As measured, CdSe (P63mc) at ambient pressure has a volume of 28.05 Å³/atom (diffraction). Within PBE, cadmoselite (CdSe) (at 0.5 GPa) is found to have a volume of 29.7 Å³/atom.
Within r2SCAN, YCo3Ni2 (space group P6/mmm) is found to have a density of 7.78 g/cm³, an energy above competing phases of 43 meV/atom, a cohesive energy of 4.73 eV/atom and a states at Fermi level of 0.85 per eV per atom.
Zr3SiO8 (space group I-42m) was studied in r2SCAN, where its magnetic moment equals 0.00 μB/atom.
As measured, PbSe (Fm-3m) has a volume of 28.71 Å³/atom (diffraction). Within PBE, B1 PbSe is found to have a volume of 29.9 Å³/atom.